| formula | symmetry | case | functional | remark | result | measured |
|---|---|---|---|---|---|---|
| Pb2TeO5 | #12 | - | PBEsol | - | V/N 17 Å³/atom | Pb2TeO5 (Cc): volume 14.62 Å³/atom (diffraction) |
| AlBN2 | #156 | ε_biax = +1.5% in the (0001) plane | PBEsol | - | a 2.894 Å; unit cell dimension c 4.640 Å; ρ 3.247 g cm⁻³; average nearest-neighbor distance ⟨d_NN⟩ 1.650 Å; minimum first-shell coordination distance d_min of B 1.517 Å; longest B bond length in the first coordination shell 1.517 Å | - |
| Fe2GeO4 | I41/a | at 600 K | r2SCAN+U | - | phonon thermal conductivity 6.6 W/m-K; lattice thermal conductivity without isotope scattering 6.6 W/m-K; κ_ph with boundary scattering for 100 nm grains 5.1 W/m-K; thermal diffusivity α (lattice only) 1.8 mm²/s; volumetric specific heat at constant volume 3.59 MJ/(m³ K); anharmonic linewidth/frequency (heat-capacity-weighted, %) 3.9 | - |
| Tb3CuSnS7 | #173 | N_S defect, 2b site (1/3, 2/3, 0.81) | r2SCAN with HSE06 band edges | further charges may be stable | ZPL energy for electron capture by the 0 charge state 1.77 eV; d_FC (electron capture, initial charge state 0) 0.44 eV; mean phonon energy E_ph for capture of an electron by the 0 charge state 23 meV; Huang–Rhys factor S (lower bound, electron capture, q = 0) 18.9; classical barrier for electron capture by multiphonon emission at a center of charge 0 1.02 eV; free-to-bound emission peak (radiative electron capture, initial q = 0) 1.34 eV | - |